Calculated properties

HSE06 predicts that Br1 Ga1 S1 (#31) has a theoretical Eg of 3.31 eV.

r2SCAN+rVV10 predicts that Co2 Mn1 Te3 (#11) has a theoretical Eg of 0.00 eV.

HSE06 predicts that Hg1 O6 Ru1 Sr2 (#12) (remark: doubtful) has a theoretical Eg of 0.57 eV.

HSE06 predicts that Mg2CdTe3 (Cmc21) has a theoretical Eg of 2.64 eV.

HSE06 predicts that the (110) surface of CaHe2ZrF6 (Fm-3m) (6.0 Å film) has a theoretical Eg of 8.83 eV.

HSE06 gives Cl5 Li1 (#8) a theoretical Eg of 3.39 eV.

HISS predicts that the (101) face of Sb2 Sr2 Te1 (#139) (12.5 Å film) has a theoretical Eg of 0.50 eV.

sX-LDA predicts that As1 P1 Ta2 (#44) (1 + 1 superlattice) has a theoretical Eg of 0.00 eV.

BEEF-vdW predicts that the (001) face of Ga4 Mg2 Y1 (#15) (14.4 Å film) has a theoretical Eg of 0.00 eV.

HSE06 predicts that Fe6 Ir1 Si1 (#166) has a theoretical Eg of 0.00 eV.

r2SCAN gives Fe1 Hf2 Ti3 (#166) a theoretical Eg of 0.00 eV.

HSE06 gives cubic titanium disulfide (#227) a theoretical Eg of 0.24 eV. Experiment gives TiS2 (P-3m1) a band gap of 0.3 eV (give or take 0.1, an indirect gap, at an unstated temperature, by angle-resolved photoemission, on a nearly stoichiometric sample).

LDA gives Np1 Sb1 Se1 (#129) a theoretical Eg of 0.00 eV.

HSEsol gives a thin (101)-oriented layer of Pt1 V8 (about 11 Å thick ({310} on the underlying cubic axes), with Ta for the outermost V) a theoretical Eg of 0.00 eV.

HSE06 predicts that CdC2H3PO3·H2O (#31) has a theoretical Eg of 5.47 eV.

r2SCAN predicts that C1 Sb1 Ta3 (#63) has a theoretical Eg of 0.00 eV.